DFT results

| Crystal | Space group | System | expt. | Method | Remark | Computed E_g [eV] |
|---|---|---|---|---|---|---|
| AgCu2Al3 | P2/m, #10 | under +0.75% shear between [100] and [010] | - | r²SCAN | - | 0.00 |
| Co4Cu3Be2Al3 | P4/mmm | - | - | r²SCAN | - | 0.00 |
| LiPbF3 | Pm-3m | on the lattice of LiBaF3 | - | LDA | - | 3.67 |
| CsTi2OTe2 | P4/mmm, #123 | - | - | r2SCAN+rVV10 | - | 0.00 |
| ZnWN2 | P63mc | - | - | HSE06 | - | 0.33 |
| Mn | Fm-3m, #225 | - | Mn (P4132): band gap 0 eV (a metal, no gap) | r2SCAN+rVV10 | doubtful | 0.00 |
| CaCo2Zn2 | I4/mmm, #139 | - | - | r²SCAN | - | 0.00 |
| RhZn | Pm-3m | - | - | AM05 | - | 0.00 |